Computed values

We ran DFT-r2SCAN on CaRhO6Cl [P312] (remark: without LO-TO splitting) and found that its ω_max(Γ) is 727 cm^-1.
We ran DFT-r2SCAN on Mg₂B₂₅ [P4̄n2] (remark: without LO-TO splitting) and found that its ω_max(Γ) is 1111 cm^-1.
When Rh₂Cu₃ [R3̄m] (biaxial ε∥ = +1%, (0001) plane) is calculated with PET-MAD-S 1.6 (machine-learned potential) (remark: without LO-TO splitting), the ω_max(Γ) is 242 cm^-1.
We ran PET-OMAD-S (machine-learned potential) on Ir₇Sn [Fm3̄m] (remark: without LO-TO splitting) and found that its ω_max(Γ) is 221 cm^-1.
When molybdenum monophosphide [P6̄m2] (biaxial ε∥ = +2%, (112̄0) plane) is calculated with HISS (remark: without LO-TO splitting), the ω_max(Γ) is 420 cm^-1. Experiment gives unstrained MoP (P-6m2) a highest zone-centre phonon of 409 cm⁻¹ (single crystal, Raman at room temperature).
When barium indium oxide [P4/mmm] is calculated with DFT-r2SCAN (remark: without LO-TO splitting), the ω_max(Γ) is 712 cm^-1.
We ran DFT-PBEsol on CaPtPb₂O₆ [Cmmm] (under an applied pressure of 2.5 GPa) (remark: without LO-TO splitting) and found that its ω_max(Γ) is 617 cm^-1.
When MgScRh₄ [F4̄3m] is calculated with PET-OMAD-S (machine-learned potential) (remark: without LO-TO splitting), the ω_max(Γ) is 326 cm^-1.